Ag4P2S7 (C2/c) was studied in r2SCAN, where its electron effective mass equals 0.89 electron masses. C3H5N9 (P-1) (biaxial ε_∥ = +2%, (001) plane) was studied in HSE06+BSE, where its binding energy of the lowest direct exciton equals 1.705 eV, its energy of the lowest bright exciton equals 3.603 eV and its refractive index at 589 nm with excitons equals 1.764. Within HSE06, Sr2Mg(BO3)2 (C2/m) is found to have a calculated least direct gap of 6.59 eV. Experimentally, it has an optical gap of 7.21 eV (single crystal, UV cut-off edge in transmission). Within r²SCAN+rVV10, gold (R-3m) is found to have a density of states within about 0.2 eV of the Fermi level of 0.277 states/eV per atom and a mean Fermi velocity of 13.59 10⁵ m/s. Within r2SCAN, bismuth cadmium hafnium oxide (BiCd2HfO6) (R3) is found to have a nearest neighbours (Hf–O) of 2.05 Å, a nearest neighbours (Bi–O) of 2.20 Å and a nearest neighbours (Cd–O) of 2.21 Å. intermetallic Ni2Bi (Fd-3m) was studied in SevenNet-0 (machine-learned potential), where its lowest optical phonon at the zone centre (negative if imaginary) equals 41.62 cm⁻¹. tantalum nickel phosphide (Ta4NiP) (P4/mcc) was studied in r2SCAN, where its highest phonon energy equals 47 meV. Within r²SCAN with spin–orbit coupling, potassium copper hafnium sulfide (KCuHfS3) (Cmcm) (remark: The undoped crystal's own electrons and holes change the coefficient by 10 μV/K or more up to 10¹⁸ per cm³ at 900 K, and the second set's often at heavier doping and lower temperature too. Those values hang on the gap, and on giving electrons and holes the same relaxation time. r2SCAN usually makes a gap too narrow. HSE06 gives these bands a gap of 1.64 eV) is found to have a undoped conductivity over relaxation time (600 K) of 0.00088 ×10¹⁸ per Ω m s and a undoped conductivity over relaxation time (900 K) of 0.035 ×10¹⁸ per Ω m s. calcium manganese chloride (CaMn3Cl8) (R-3m) (300 K) was studied in r²SCAN+U+rVV10, where its frequency below which heat is carried (50%) equals 47 cm-1 and its frequency below which heat is carried (90%) equals 105 cm-1. Pa(BH4)3 (Fm-3c) was studied in r2SCAN, where its other spins edge below the valence band top equals 5.00 eV and its other spins edge above the conduction band bottom equals 0.34 eV. hexagonal Al4SiC4 (+1% uniaxial deformation along [0001]) was studied in PBEsol, where its volume equals 11.3 Å³ per atom. In the lab, unstrained Al4SiC4 (P63mc) shows a volume of 11.20 Å³/atom (298 K, diffraction). Within r²SCAN with spin–orbit coupling, holes in barium hafnium selenide (Ba3Hf2Se7) (I4/mmm) (remark: The undoped crystal's own electrons and holes change the coefficient by 10 μV/K or more up to 10¹⁸ per cm³ at 600 K and up to 10¹⁹ at 900 K, and the second set's often at heavier doping and lower temperature too. Those values, of which some even have their sign reversed, hang on the gap, and on giving electrons and holes the same relaxation time. r2SCAN usually makes a gap too narrow. HSE06 gives these bands a gap of 0.94 eV) is found to have a Seebeck coefficient at 600 K (doping 1e+18 per cm³) of 392 μV/K, a Seebeck coefficient at 600 K (doping 1e+19 per cm³) of 453 μV/K, a Seebeck coefficient at 600 K (doping 1e+20 per cm³) of 271 μV/K and a Seebeck coefficient at 600 K (doping 1e+21 per cm³) of 145 μV/K. Within r²SCAN+rVV10 and r²SCAN, 3R-zirconium dichloride (R3m) is found to have a largest shear thickness coupling k2 of 0.0 %, a largest clamped film e31f of 0.05 C/m² and a largest harvesting figure of 0.02 GPa. Within r²SCAN+rVV10, YInGa2Br6 (R3) is found to have an electrons per atom (filled shells, Y 4d) of 1.7, an electrons per atom (filled shells, In 5s) of 1.9, a band centre from the valence band top (filled shells, In 5s) of -2.40 eV, an electrons per atom (filled shells, In 5p) of 0.8, an electrons per atom (filled shells, Ga 4s) of 1.9 and a band centre from the valence band top (filled shells, Ga 4s) of -3.15 eV. Within r2SCAN, intermetallic Rh2Ga (P6_3/mmc) is found to have a states at the Fermi level of 0.59 per eV per atom. Within HSE06, intermetallic YPd2Ga (P6_3/mmc) (external pressure of 9 GPa) is found to have a lowest optical phonon at the zone centre (negative if imaginary) of 75.15 cm⁻¹. a Sc2S3(001) [Fddd]/Si(100) [Fd-3m] stack, coincidence cell 3 was studied in r²SCAN+rVV10 with HSE06 band edges, where its valence offset (film less substrate) equals -1.63 eV and its conduction offset (film less substrate) equals -0.809 eV. Within r2SCAN, intermetallic Ag2AuSn2 (P-1) is found to have a width of hyperbolic range of 0.00 eV and a mean interband ε2 from 800 to 2500 nm of 44. Ti substituting for Ta in TaNb2AlB8 (P6/mmm) (1 in 4) was studied in AM05, where its density of states within about 0.4 eV of the Fermi level equals 0.249 states/eV per atom. Within PET-MAD-S 1.6 (machine-learned potential), barium calcium cadmium arsenide (BaCaCdAs2) (Cmc2_1) is found to have a shear modulus (Hill average) of 28.60 GPa, a Young's modulus (Hill average) of 70.29 GPa, a Poisson's ratio (Hill average) of 0.229, a longitudinal speed of sound in a polycrystal of 3.976 km/s, a transverse speed of sound in a polycrystal of 2.357 km/s and an elastic Debye temperature of 254.8 K. Within r2SCAN, Zr3Mo3SiC5 (R3m) is found to have a density of 7.32 g/cm³, an energy above competing phases of 45 meV/atom and a cohesive energy of 6.97 eV/atom. Within r2SCAN, δ-NiIn (Pm-3m) is found to have a plasma energy of 7.0 eV, a root mean square Fermi speed of 0.81 ×10⁶ m/s, a coupling weighted logarithmic mean phonon energy of 11 meV, a coupling weighted root mean square phonon energy of 13 meV, a lambda times mean square phonon energy of 61 meV² and a phonon energy below which half of lambda lies of 10 meV. Within HSE06, Li2ZnSiTe4 (I-42m) is found to have a formation energy of -0.63 eV per atom. SrRh2Ga (R-3m) was studied in r2SCAN, where its volume equals 18.4 Å³ per atom. Within r2SCAN, the Hf2TaO2N (010) surface (Amm2) is found to have a surface energy of 2.20 J/m². Within r2SCAN, LiCu2SbS4 (I-42m) (300 K) is found to have a lattice thermal conductivity within one 100 nm grain (a) of 2.2 W/(m K), a lattice thermal conductivity within one 100 nm grain (b) of 2.2 W/(m K) and a lattice thermal conductivity within one 100 nm grain (c) of 2.2 W/(m K). Within r2SCAN, tantalum cobalt aluminum carbide (Ta3CoAl2C) (Fd-3m) is found to have a highest phonon energy of 86 meV. barium tantalum sulfide (BaTa2S6) (C2/m) was studied in HSE06, where its calculated band gap equals 1.95 eV. lanthanum silver gallium sulfide (La2AgGaS5) (Cmc2_1) was studied in r2SCAN, where its mean Bader charge (Ag) equals 0.44 e, its mean Bader charge (La) equals 1.93 e, its mean Bader charge (Ga) equals 1.30 e and its mean Bader charge (S) equals -1.12 e. Within r2SCAN, RbC2O2 (C2/m) is found to have a r2SCAN gap without the coupling of 3.03 eV. a MgV2O6(001) [C2/m]/CuInSe2(110) [I-42d] stack was studied in r²SCAN+rVV10 with HSE06 band edges, where its valence offset (film less substrate) equals -2.49 eV and its conduction offset (film less substrate) equals 0.75 eV. strontium palladium aluminum phosphide (Sr2Pd6AlP) (R-3m) was studied in r2SCAN, where its states at the Fermi level per eV per atom of its element (Sr 4d) equals 0.048, its states at the Fermi level per eV per atom of its element (Pd 4d) equals 0.063, its states at the Fermi level per eV per atom of its element (Al 3p) equals 0.031 and its states at the Fermi level per eV per atom of its element (P 3p) equals 0.092.